Computed values

With DFT-r2SCAN, we obtain for Ca3Pt8Ag (R3m) a 11 component of the elastic stiffness tensor in Voigt notation of 255 GPa, a 12 component of the elastic stiffness tensor in Voigt notation of 110 GPa, a 13 component of the elastic stiffness tensor in Voigt notation of 98.8 GPa, a 33 component of the elastic stiffness tensor in Voigt notation of 266 GPa, a 44 component of the elastic stiffness tensor in Voigt notation of 60.1 GPa and a 14 component of the elastic stiffness tensor in Voigt notation of -13.8 GPa.

Calculations on 1T-PtTe2(0001) on a cubic Y2O3(110) substrate with r²SCAN+rVV10 (remark: this method failed a lab check: work of separation) yield a separation work of 0.456 J m-2.

Calculations on NaBaBi (P-62m) with r²SCAN+rVV10 yield an average second-order on-site IFC of Na atoms of 28 N/m, an average second-order on-site IFC of Ba atoms of 49 N/m and an average second-order on-site IFC of Bi atoms of 54 N/m.

Calculations on InB4N5 (Imm2) with GFN1-xTB (tight binding) (remark: doubtful: it relaxed to a cell whose proportions differ from the given one's by over 8%) yield a wavenumber of the lowest-lying optical phonon at the Brillouin zone centre (negative if imaginary) of -418.0 cm⁻¹.

With r²SCAN+rVV10 with HSE06 band edges, we obtain for H in an interstitial position (H(i)) in MgCd4Te5 (I-4m2) an E(1+/1−) - E_VBM of 1.26 eV and an E_CBM - E(1+/1−) of 0.60 eV.

Calculations on SrPd3In3 (P63/m) with DFT-r2SCAN yield a volume-normalized absorption cross section of a small nanosphere in water (400–700 nm) of 25 μm²/μm³ and a volume-normalized absorption cross section of a small nanosphere in water (700–1350 nm) of 3.8 μm²/μm³.

Calculations on MgFe2O4 (C2/m) with r²SCAN+U yield a ΔHf of -2.01 eV/atom. Measurements on MgFe2O4 (alloy, Fd-3m) find a formation enthalpy of -1441 kJ/mol (298.15 K, assessed experimental thermochemistry).

Calculations on La3Si6N11 (P4bm) with an estimate of Ce³⁺'s light (r²SCAN+U ΔSCF and a learned potential's force constants, scaled to measurement) yield an estimated photon energy of 5d → 4f emission from trivalent cerium of 2.38 eV.

With DFT-r2SCAN, we obtain for Ti6RhP2 (P-62m) an EFG Vzz (Rh) of 19.4 ×10²¹ V/m², a Rh-site field-gradient asymmetry parameter of 0.00, an EFG Vzz (P) of 0.69 ×10²¹ V/m² and a P-site field-gradient asymmetry parameter of 0.00.

Calculations on SnGe8Pb3 (Pmm2) with PET-MAD-S 1.6 (machine-learned potential) yield a K0 of 50 GPa.

Calculations on Os2Sn3 (P-4c2) with DFT-HSE06 yield a net spin moment of 0.00 μB per atom.

With DFT (LDA), we obtain for SnSi5 (Imm2) ([001] axis strained uniaxially by -3%) an elastic strain energy of 6.284 meV/atom and a uniaxial stress (tension positive) of -2.963 GPa.